Experimental results

- PdTe2 (CdI2 type, P-3m1, Z = 1, polycrystal): conventional cell volume (measured) 72.37 Å³, or 24.12 Å³ per atom
- CrN (Fm-3m, 8 atoms per cell, diffraction): conventional cell volume (measured) 71.37 Å³, or 8.92 Å³ per atom
- ScRe2 (MgZn2 type (C14), P63/mmc, Z = 4): conventional cell volume (measured) 206 Å³, or 17.17 Å³ per atom
- Bi2Cs (C15 Cu2Mg type, Fd-3m, Z = 8): conventional cell volume (measured) 929.7 Å³, or 38.74 Å³ per atom
- KTl2MoF6 (Fm-3m, Z = 4, diffraction): conventional cell volume (measured) 723.4 Å³, or 18.09 Å³ per atom
- Cs2ZrCl6 (Fm-3m, 36 atoms per cell, 12 K, powder X-ray diffraction): conventional cell volume (measured) 1095 Å³, or 30.41 Å³ per atom
- Sr2NiWO6 (I4/m, Z = 2, 1.5 K, neutron powder diffraction): conventional cell volume (measured) 243.4 Å³, or 12.17 Å³ per atom
- P2O3 (P21/m, Z = 4, diffraction): conventional cell volume (measured) 332.1 Å³, or 16.60 Å³ per atom
- FeI2 (trigonal layered CdI2-type, P-3m1, 3 atoms per cell, 300 K, powder X-ray diffraction): conventional cell volume (measured) 95.92 Å³, or 31.97 Å³ per atom
- NiCO3 (gaspeite, R-3c, hexagonal axes, Z = 6): conventional cell volume (measured) 271.1 Å³, or 9.04 Å³ per atom
- Ti3NiS6 (P-31c, Z = 2, diffraction): conventional cell volume (measured) 338.9 Å³, or 16.95 Å³ per atom
- ErAl2 (Cu2Mg type, Fd-3m, 24 atoms per cell): conventional cell volume (measured) 473.6 Å³, or 19.73 Å³ per atom
- V5Si3 (W5Si3 type, I4/mcm, Z = 4): conventional cell volume (measured) 420.3 Å³, or 13.14 Å³ per atom
- K2Na4Co2O5 (P42/mnm, Z = 2, diffraction): conventional cell volume (measured) 414.7 Å³, or 15.95 Å³ per atom
- AlFeCo2 (Fm-3m, 16 atoms per cell, polycrystal, X-ray diffraction): conventional cell volume (measured) 188.1 Å³, or 11.76 Å³ per atom
- VMoO5 (P4/n, Z = 2): conventional cell volume (measured) 186.2 Å³, or 13.30 Å³ per atom
- C6H2BBrCl2 (C2/c, 96 atoms per cell, 173 K, diffraction): conventional cell volume (measured) 1450 Å³, or 15.10 Å³ per atom
- Pr2Co2SiC (Immm, Z = 2, 296 K, diffraction): conventional cell volume (measured) 219.7 Å³, or 18.31 Å³ per atom
- H3C4N3O (Pna21, 44 atoms per cell, 120 K, diffraction): conventional cell volume (measured) 448.4 Å³, or 10.19 Å³ per atom
- NaCrF4 (P21/c, Z = 4, diffraction): conventional cell volume (measured) 303.8 Å³, or 12.66 Å³ per atom
- Sr2TaInO6 (P21/c, Z = 2, diffraction): conventional cell volume (measured) 266.9 Å³, or 13.35 Å³ per atom
- LiNH2 (tetragonal, I-4, 32 atoms per cell): conventional cell volume (measured) 259.9 Å³, or 8.12 Å³ per atom
- NdPdBi (F-43m, Z = 4, 300 K, powder X-ray diffraction): conventional cell volume (measured) 304.2 Å³, or 25.35 Å³ per atom
- YbPo (Fm-3m, 8 atoms per cell, diffraction): conventional cell volume (measured) 280 Å³, or 35.00 Å³ per atom